We ran PBEsol on Nb2SnSb3 (Fmm2) and found that its electron-phonon resistivity at 300 K is 45.1 μΩ cm.

When fluorite-type AuIn2 is calculated with r2SCAN, the electron-phonon resistivity at 300 K is 7.9 μΩ cm. Experimentally, it has a resistivity of 6.3 μΩ cm (273 K).

When Au3In (Pmmn) is calculated with r2SCAN, the electron-phonon resistivity at 300 K is 11.2 μΩ cm.

We ran PBEsol on rocksalt InSe (Fm-3m) and found that its electron-phonon resistivity at 300 K is 38.1 μΩ cm.

We ran PBEsol on Rh3Ag (P4/mmm) and found that its electron-phonon resistivity at 300 K is 7.1 μΩ cm.

We ran PBEsol on LaInSb2 (Cmcm) and found that its electron-phonon resistivity at 300 K is 30.0 μΩ cm.

When TaNbMo2 (Cmm2) is calculated with PBEsol, the electron-phonon resistivity at 300 K is 6.7 μΩ cm.

We ran r2SCAN on IrTe2 (C2/m) and found that its electron-phonon resistivity at 300 K is 30.1 μΩ cm. In the lab, it shows a resistivity of 120 μΩ cm (polycrystal, 300 K, PPMS resistivity).

When rock-salt ScAs (Fm-3m) is calculated with PBEsol, the electron-phonon resistivity at 300 K is 14.1 μΩ cm. In experiments on it, the resistivity is 219 μΩ cm (powder, 300 K, four-lead).

We ran r2SCAN on BaZn (Pm-3m) and found that its electron-phonon resistivity at 300 K is 27.4 μΩ cm.

We ran r2SCAN on In (I4/mmm) (at 1 GPa) and found that its electron-phonon resistivity at 300 K is 9.0 μΩ cm. Experimentally, In (I4/mmm) at ambient pressure has a resistivity of 8.2 μΩ cm (273 K).

When MoPt (Pmma) (+0.75% biaxial strain in the (010) plane) is calculated with PBEsol, the electron-phonon resistivity at 300 K is 21.0 μΩ cm.

We ran r2SCAN on AlB2-type NbB2 (P6/mmm) (+2% biaxial strain in the (11-20) plane, other dimensions held) and found that its electron-phonon resistivity at 300 K is 12.8 μΩ cm. In experiments on unstrained NbB2 (C32, hexagonal, P6/mmm), the resistivity is 12 μΩ cm.

We ran PBEsol on Zr4CN3 (P4/mmm) (on the lattice of Ti4CN3) and found that its electron-phonon resistivity at 300 K is 6.5 μΩ cm.

We ran PBEsol on HfWAlC (P-6m2) and found that its electron-phonon resistivity at 300 K is 61.2 μΩ cm.

When anti-NiAs-type NbN (-1% biaxial strain in the (0001) plane) is calculated with PBEsol, the electron-phonon resistivity at 300 K is 14.7 μΩ cm. Experiment gives unstrained NbN (phase not stated) a resistivity of 58 μΩ cm.

We ran r2SCAN on IrCuAl2 (P4/mmm) and found that its electron-phonon resistivity at 300 K is 10.6 μΩ cm.

When body-centered cubic Mo (-0.8% biaxial strain in the (001) plane) is calculated with PBEsol, the electron-phonon resistivity at 300 K is 5.1 μΩ cm. Measurements on unstrained Mo (Im-3m) find a resistivity of 5.2 μΩ cm (293 K).

When Li3Cu (Pm-3m) is calculated with r2SCAN, the electron-phonon resistivity at 300 K is 14.8 μΩ cm.

When CaNiIn4 (Cmcm) is calculated with r2SCAN, the electron-phonon resistivity at 300 K is 14.1 μΩ cm.

When AgCuAl2 (P3m1) is calculated with PBEsol, the electron-phonon resistivity at 300 K is 9.3 μΩ cm.

When Ni4Be3Si3 (P-3m1) is calculated with r2SCAN, the electron-phonon resistivity at 300 K is 6.8 μΩ cm.

When ZrCu (P4/nmm) is calculated with r2SCAN, the electron-phonon resistivity at 300 K is 19.2 μΩ cm. When ZrCu (amorphous) is measured, the resistivity is 178 μΩ cm (metallic glass).

When shandite-type Ni3Sn2S2 (R-3m) is calculated with PBEsol, the electron-phonon resistivity at 300 K is 42.7 μΩ cm. In experiments on Ni3Sn2S2 (R-3m), the resistivity is 40 μΩ cm (polycrystal, 98% dense, 300 K, Linseis LSR3-800).